LaPO4 (P21/c): theory against experiment

### Formation energy
| source | value | notes |
|---|---|---|
| lab | -1994 kJ/mol, or -3.445 eV/atom | formation enthalpy, powder, 298 K, oxide melt solution calorimetry |
| lab | -1912.5 kJ/mol, or -3.3036 eV/atom | formation enthalpy, monoclinic, 298 K |
| revPBE+D3 | -2.996 eV/atom | calculated |
| PBE0 | -3.206 eV/atom | calculated |
| PBE | -3.023 eV/atom | calculated |
| PET-MAD (a learned potential that was trained on r2SCAN), at its own relaxed structure and not DFT's | -3.294 eV/atom | calculated |
| HSE06 | -3.186 eV/atom | calculated |
| r2SCAN | -3.298 eV/atom | calculated |
| LDA | -3.386 eV/atom | calculated |
| PBEsol | -3.119 eV/atom | calculated |
| HSEsol | -3.274 eV/atom | calculated |
| revPBE | -2.854 eV/atom | calculated |
| rVV10 | -3.167 eV/atom | calculated |
| vdW-DF-cx | -3.138 eV/atom | calculated |
| BLYP | -3.066 eV/atom | calculated |
| r2SCANh | -3.34 eV/atom | calculated |

### Heat capacity at 300 K
| source | value | notes |
|---|---|---|
| lab | 101.3 J/(mol K) | heat capacity, 298 K, calorimetry |
| lab | 101.55 J/(mol K) | heat capacity, 298 K |
| r2SCAN | 102.6 J/(K mol LaPO4) | calculated |

### Static dielectric constant
| source | value | notes |
|---|---|---|
| lab | 10.4 | polycrystal, microwave resonance |
| RPBE | 15.3 | calculated |
| r2SCAN0 | 11 | calculated |
| r2SCAN | 12 | calculated |
| BLYP | 13.9 | calculated |
| HSE06+D3 | 11.3 | calculated |
| HSE06 | 12 | calculated |
| revPBE | 14.8 | calculated |
| LDA | 12 | calculated |
| PBE+D3 | 12.9 | calculated |
| r2SCAN+D4 | 11.8 | calculated |
| r2SCANh | 11.6 | calculated |
| PBEsol | 12.7 | calculated |
| PBE0 | 11.9 | calculated |
| PBE | 13.7 | calculated |